Simulation summary

Task: estimate the r2SCAN result for Al<sub>4</sub>Fe<sub>5</sub>Ga (P4/mmm, no. 123) (non-spin-polarized).
Answer: B<sub>0</sub> 200 GPa

Q: What does PBEsol give for Al<sub>2</sub>WZn (I-4m2, no. 119)?
A: The B<sub>0</sub> is 159 GPa.

Q: What does r2SCAN give for ErBi2O4I (P4/mmm)?
A: The B<sub>0</sub> is 75 GPa.

Task: estimate the rev-vdW-DF2 result for AgCNO (P2<sub>1</sub>/m, no. 11).
Answer: B<sub>0</sub> 18 GPa

Task: estimate the r2SCAN result for CaGaSiSr (Amm2, no. 38).
Answer: B<sub>0</sub> 43 GPa

Task: estimate the r2SCAN result for BaCa2LaPd (P4/mmm).
Answer: B<sub>0</sub> 27 GPa

Task: estimate the PET-OMat-S (machine-learned potential) result for N<sub>7</sub>Sc<sub>4</sub>Y<sub>3</sub> (R3m, no. 160).
Answer: B<sub>0</sub> 173 GPa

Q: What does r2SCAN give for CsO<sub>4</sub>PSr (P2<sub>1</sub>/m, no. 11)?
A: The B<sub>0</sub> is 31 GPa.

Q: What does r2SCAN give for YMoC2 (Pnma)?
A: The B<sub>0</sub> is 205 GPa.

Q: What does SevenNet-0 (machine-learned potential) give for Mg2CdZnSe2S2 (Cm)?
A: The B<sub>0</sub> is 51 GPa.

Task: estimate the r2SCAN result for As<sub>2</sub>Ni<sub>2</sub>Y (P4/nmm, no. 129).
Answer: B<sub>0</sub> 134 GPa

In experiments on CSi (F-43m), the bulk modulus is 221 GPa (zinc-blende (B3, 3C), powder, 300 K, in situ synchrotron XRD).
Q: What does r2SCANh give for 3C-CSi?
A: The B<sub>0</sub> is 233 GPa.